Calculated properties

At the HSE06+SOC level, electrons as charge carriers in Ba5Bi2O10 in Cc shows a thermoelectric power at 300 K and a carrier density of 1e+18 cm⁻³ of -435 uV/K, a thermoelectric power at 300 K and a carrier density of 1e+19 cm⁻³ of -241 uV/K and a thermoelectric power at 300 K and a carrier density of 1e+20 cm⁻³ of -78 uV/K.
At the PBEsol+DMFT level, VSnSe4 in C2/m (in the VPtSe4 lattice) shows a largest paramagnetic-state d-shell local moment at long times of 0.842 Bohr magnetons, an instantaneous d-shell moment (maximum over sites) of 1.995 Bohr magnetons and a m*/m_band of 1.616.
According to r²SCAN+U, Na11Cu7O12 in Cm has a calculated density of 4.11 g/cm³ and an energy above the convex hull of competing phases of 29 meV atom⁻¹.
At the DD-RSH-CAM level, interstitial Fe in rhombohedral YOF in R-3m (remark: further charges may be stable) shows a (+4/+2) transition level above the valence band of 2.07 eV, a (+4/+2) transition level below the conduction band of 6.46 eV, a (+2/+1) double donor level above the valence band of 5.14 eV, a (+2/+1) double donor level below the conduction band of 3.40 eV, a (+1/0) donor level above the valence band of 7.51 eV and a (+1/0) donor level below the conduction band of 1.03 eV.
According to r²SCAN, Mg2Rh in I4/mmm has a largest phonon frequency in the Brillouin zone of 336 cm^-1, a mean vibrational frequency of 210 cm^-1, a T_D derived from the average phonon frequency of 403 K, a widest phononic band gap of 18 cm^-1, a zero-point energy (ZPE) of 39.0 meV atom⁻¹ and a heat capacity per unit mass at constant volume and 298 K of 0.449 J/g·K.
According to HSE06, the point defect As(O) in ZrO2 glass (remark: this method missed its lab check; a learned potential made the glass) has a 1σ site-to-site variation in the vertical trap level above E_V, charge state change 0 to +1 of 0.07 eV, a 1σ site-to-site variation in the vertical trap level above E_V, charge state change 0 to -1 of 0.13 eV and a 1σ site-to-site variation in the vertical trap level above E_V, charge state change -1 to 0 of 0.54 eV.
According to PBE0, Vac(O)-F(O) in alpha-quartz silicon dioxide (remark: F_O–v_O(+3) may not be converged) has a (+3/+1) transition level above the valence band of 2.34 eV.
At the r²SCAN level, Mg(OH)2 (magnesium dihydroxide) in Fd-3m shows an E_f of -1.83 eV/atom. Measurements on Mg(OH)2 (P-3m1) find a formation enthalpy of -924.3 kJ/mol, or -1.916 eV per atom (at 298 K).
According to r²SCAN, Y2Fe5Si4 in Fmmm has a net magnetic moment μ of 0.23 μB/atom.
According to SevenNet-0 (machine-learned potential), LaCO3F in P-62m has an average volume per atom of 12.7 Å³/atom.
At the AM05 level, CrB-type PrNi shows an E_f of -0.24 eV/atom. Experimentally, it has a formation enthalpy of -56.2 kJ/mol, or -0.291 eV/atom (CrB type).
At the GGA-PBEsol level, YScIn2N4 in C2/m (-2.4% biaxial strain in the (001) plane) (remark: without LO-TO splitting) shows an ω_max(Γ) of 599 cm^-1.